Simulation summary

BiNi2Te2 (P63/mmc, No. 194)
functional: r2SCAN+rVV10
mean atomic volume: 21.8 Å³ per atom

Cd5SeTe4 (I-4, No. 82)
functional: MACE-MPA-0 (machine-learned potential)
wavenumber of the lowest-lying optical phonon at the Brillouin zone centre (negative if imaginary): 40.59 cm⁻¹

Al4SbAs3 (P-43m, No. 215)
functional: r2SCAN+rVV10
directionally averaged linear thermal expansion coefficient α_L at 100 K: 0.9 ×10⁻⁶ K⁻¹
directionally averaged linear thermal expansion coefficient α_L at 200 K: 3.5 ×10⁻⁶ K⁻¹
directionally averaged linear thermal expansion coefficient α_L at 300 K: 4.5 ×10⁻⁶ K⁻¹
directionally averaged linear thermal expansion coefficient α_L at 400 K: 5.0 ×10⁻⁶ K⁻¹
directionally averaged linear thermal expansion coefficient α_L at 500 K: 5.2 ×10⁻⁶ K⁻¹
directionally averaged linear thermal expansion coefficient α_L at 700 K: 5.4 ×10⁻⁶ K⁻¹

NiAs-type FeS (P63/mmc)
functional: r2SCAN+rVV10
maximum magnetic moment on an individual atom: 3.23 μB
magnetic polarization J: 0.00 T
energy advantage of parallel spin alignment over the best alternative arrangement: -348.5 meV per magnetic atom
experiment: ordered moment = 4 μB (NiAs type, for Fe)

Nb3V(PO4)6 (P1, No. 1)
functional: r2SCAN+U
closest P–O contact distance: 1.49 angstrom
closest Nb–O contact distance: 1.94 angstrom
closest V–O contact distance: 1.99 angstrom

TaPSe (Immm, No. 71)
functional: vdW-DF-C09
density of states N(E) averaged over approximately E_F ± 0.4 eV: 0.404 states/eV per atom

Ti2ZnGa3 (Cmmm)
functional: DFT (r2SCAN)
compression modulus: 120 GPa

lithium gallium ditelluride (P3m1, No. 156)
functional: r2SCAN+rVV10
remark: doubtful
density of states N(E) averaged over approximately E_F ± 0.2 eV: 0.249 states/eV per atom

In7GaSe8 (R3m, No. 160), 2D form, 2-layer slab
functional: HSE06+D3
cleaving energy: 0.19 J m⁻²

ilmenite-type TiSnO3, Ti-site Nb
functional: r2SCAN+rVV10 with HSE06 band edges
no-phonon line energy for hole trapping by the defect in charge state 0: 1.08 eV
d_FC (hole capture, initial charge state 0): 0.85 eV
⟨ħω⟩ (h⁺ capture, initial q = 0): 63 meV
HR factor S, lower limit (h⁺ capture, charge state 0): 13.5

Ag2HgGeTe2Se2 (Fmm2, No. 42)
functional: r2SCAN+rVV10
mean atomic volume: 28.9 Å³ per atom

Y6AgS5 (C2/m)
functional: DFT (r2SCAN)
⟨V_Bader⟩(Ag): 32.9 Å3
⟨V_Bader⟩(Y): 15.5 Å3
⟨V_Bader⟩(S): 27.4 Å3

Zn2AlCr3S8 (R-3m, No. 166)
functional: DFT (r2SCAN)
E above hull: 0.0 meV atom⁻¹
atomisation energy per atom: 4.01 eV per atom
density: 3.78 g/cm^3

C4H10ClNO3 (P21, No. 4)
functional: r2SCAN+rVV10
splitting of the top two valence bands: 0.00 eV

iron(II) hydroxychloride (C2/m, No. 12)
functional: r2SCAN+U
mean atomic volume: 11.4 Å³ per atom
experiment: Fe2(OH)3Cl (Pnma): volume = 11.50 Å³/atom (293 K, diffraction)

glassy SiCaON (24 at.% Si, 15.4 at.% Ca, 55.2 at.% O and 5.5 at.% N)
functional: DFT (r2SCAN)
remark: a learned potential made the glass
static k value: 7.778